Crystal, Symmetry, System, Method, Atomic volume [Å³ per atom], measured
wurtzite SiC, -, -, GFN1-xTB (tight binding), 11.3, volume = 10.34 Å³/atom (diffraction)
Ti3C, "R-3c, rhombohedral", -, hybrid DFT (HSE06), 14.2, -
W2Re, Cmmm, -, DFT (r2SCAN), 15.5, -
MgPtRhIn, "F-43m, cubic", -, rSCAN, 16.1, -
HgCdO2, "C2/m, monoclinic", -, r²SCAN+rVV10, 15.0, volume = 15.04 Å³/atom (diffraction)
KBiCuBr6, "C2, monoclinic", -, r²SCAN+U+rVV10, 33.3, -
LaAuIn6, "P4/mmm, tetragonal", -, DFT (r2SCAN), 26.2, -
BSiGeP, Cc, -, DFT-PBEsol, 15.9, -
CS2, P42/mnm, at 2 GPa, HSE06+D3, 23.4, -
NiAuSn4, "P4/mmm, tetragonal", -, MS-B86bl, 22.5, -
2H delafossite CuGaO2, -, -, MACE-MPA-0 (machine-learned potential), 11.5, CuGaO2 (R-3m): volume = 11.32 Å³/atom (diffraction)
clathrate-I Ba4Au3Ge20, -, -, DFT (r2SCAN), 23.6, volume = 23.32 Å³/atom (diffraction)
Ba2Pd6InSb, "R-3m, rhombohedral", -, DFT (r2SCAN), 24.7, -
CePtSi, "I41md, tetragonal", -, DFT (r2SCAN), 21.4, -
CsBiPdF6, "Cm, monoclinic", -, DFT (r2SCAN), 20.0, -
Zr2Si, "I4/mcm, tetragonal", "(001) biaxial strain, ε = +1.6%", hybrid DFT (HSE06), 19.7, unstrained Zr2Si (I4/mcm): volume = 19.29 Å³/atom (diffraction)
Ca3Fe2O5I2, I4/mmm, -, MACE-MPA-0 (machine-learned potential), 20.0, -
AgSi2AsP2, "Cc, monoclinic", -, DFT (r2SCAN), 20.1, -
MgTiIrAl, "F-43m, cubic", -, DFT-PBEsol, 14.9, -
SrHF, "P4/nmm, tetragonal", -, DFT (r2SCAN), 16.4, -
TaMoO4, I41md, -, r²SCAN+U, 11.7, -
gray As, "R-3m, rhombohedral", -, revTPSS, 21.4, "volume = 21.33 Å³/atom (78 K, diffraction)"
CsTl2MnBr8, "P2/m, monoclinic", -, r²SCAN+U+rVV10, 31.4, -
Y3Rh2Cu, "P4/mmm, tetragonal", -, DFT (r2SCAN), 20.3, -
CuZn2Al, "I-4m2, tetragonal", -, r²SCAN+SOC, 13.7, -
lithium niobate-type ZnGeO3, -, -2% axial strain in the [11-20] direction, DFT (r2SCAN), 9.4, -
AcFeN3, C2/m, -, DFT (r2SCAN), 17.1, -
BaSrBeAs2, Cm, -, HSEsol, 27.9, -
ZrV2O5, "Pnma, orthorhombic", -, r²SCAN+U, 10.3, -
szomolnokite (FeSO4·H2O), -, -, PBE0, 10.4, "volume = 10.12 Å³/atom (193 K, diffraction)"
TiV2Mn, "Immm, orthorhombic", -, MACE-MPA-0 (machine-learned potential), 13.4, -
InYSn2, "P4/mmm, tetragonal", -, PET-MAD-S 1.6 (machine-learned potential), 25.5, -